crystal & space group & system & theory & remark & volume per atom [A^3/atom] & lab value \\
\hline
Ta2IrB2 & P4/mbm & - & DFT-r2SCAN & - & 12 & - \\
Ru3AlNi2 & P3m1 & - & DFT-PBEsol & - & 13 & - \\
tetragonal La$_{2}$FeAlO$_{6}$ (lanthanum iron aluminum oxide) & I4/m, tetragonal & (001) plane strained biaxially by +1.5% & DFT-PBEsol & not the ground state & 12 & - \\
tetragonal Zr$_{4}$ZnSi (zirconium zinc silicide) & P4/mcc, tetragonal & - & DFT-r2SCAN & - & 20 & - \\
CuPt-ordered Ga$_{2}$SbAs & - & - & r2SCAN+rVV10 & - & 25 & - \\
orthorhombic NpSeI & Pmmn, orthorhombic & - & r2SCAN+rVV10 & - & 38 & - \\
Cu2Au7Ga2 & C2/m & - & DFT-r2SCAN & - & 17 & - \\
SrHgSi & P63/mmc & +1.6% uniaxial strain along [0001] & SOGGA & - & 25 & - \\
NiSbO3 & R-3 & - & r2SCAN+U & - & 11 & - \\
monoclinic Ni-Cu-Ga compound Ni$_{3}$Cu$_{2}$Ga$_{2}$ & C2/m, monoclinic & - & DFT-r2SCAN & - & 12 & - \\
tetragonal Nb-W-Al compound NbWAl & I4mm, tetragonal & - & DFT-r2SCAN & - & 16 & - \\
AuCrS2 & R-3m, #166 & - & DFT-r2SCAN & - & 19 & AuCrS2 (R3m): volume = 18.78 Å³/atom (diffraction) \\
monoclinic HfO2 & P21/c & at 6 GPa & DFT-PBEsol & - & 11 & HfO2 (P21/c) at ambient pressure: volume = 11.53 Å³/atom (diffraction) \\
Ba2GaSbO6 & Fm-3m & - & WC & - & 13 & - \\
cubic Fr$_{2}$AgIrF$_{6}$ (francium silver iridium fluoride) & Fm$\bar{3}$m, cubic & - & DFT-r2SCAN & - & 18 & - \\
orthorhombic Li$_{2}$BaPH & Cmcm, orthorhombic & - & DFT-r2SCAN & - & 18 & - \\
orthorhombic Cs$_{2}$PdF$_{3}$Cl & Amm2, orthorhombic & - & WC & - & 26 & - \\
tetragonal Au$_{4}$In$_{2}$Sn$_{3}$BiSb$_{2}$ & I$\bar{4}$2m, tetragonal & - & MACE-MPA-0 (machine-learned potential) & - & 26 & - \\
tetragonal MoMn$_{2}$PtN (molybdenum manganese platinum nitride) & P4/mmm, tetragonal & - & DFT-r2SCAN & - & 13 & - \\
monoclinic Hg$_{2}$W$_{2}$O$_{7}$ (mercury tungsten oxide) & P2/c, monoclinic & - & DFT-r2SCAN & - & 15 & - \\
cubic NiCo$_{2}$S$_{4}$ (nickel cobalt sulfide) & Fd$\bar{3}$m, cubic & (001) plane strained biaxially by -2% & PET-MAD-S 1.6 (machine-learned potential) & - & 14 & - \\
NbPTe3Se & Cmmm & - & r2SCAN+rVV10 & - & 27 & - \\
orthorhombic La-Mg-Ni compound LaMgNi$_{2}$ & Pmma, orthorhombic & - & DFT-r2SCAN & - & 19 & - \\
monoclinic TiMo$_{3}$W$_{2}$PtAl & Pm, monoclinic & - & DFT-PBEsol & - & 15 & - \\
Li2B12H12 & P21/c & - & DFT-r2SCAN & - & 9 & Li2B12H12 (Pa-3): volume = 8.45 Å³/atom (293 K, diffraction) \\
trigonal CrWMo$_{2}$C$_{2}$N$_{2}$ & P$\bar{3}$m1, trigonal & - & MACE-MPA-0 (machine-learned potential) & - & 10 & - \\
tetragonal Fe-Co-Al compound FeCo$_{4}$Al$_{5}$ & P4/mmm, tetragonal & - & DFT-r2SCAN & - & 12 & - \\
monoclinic Sc$_{5}$S$_{2}$ (scandium sulfide) & C2/c, monoclinic & - & DFT-r2SCAN & - & 20 & - \\
trigonal GeSi$_{5}$ & P3m1, trigonal & - & DFT (LDA) & - & 20 & - \\
monoclinic K$_{2}$PuCl$_{6}$ (potassium plutonium chloride) & C2/m, monoclinic & - & r2SCAN+U & - & 31 & volume = 31.14 Å³/atom (diffraction) \\
rhombohedral Sc-Pd-Zn compound ScPd$_{2}$Zn$_{9}$ & R$\bar{3}$m, rhombohedral & - & DFT-r2SCAN & - & 15 & - \\
rhombohedral Hf$_{3}$NbC$_{2}$N$_{2}$ & R3m, rhombohedral & - & DFT-PBEsol & - & 12 & - \\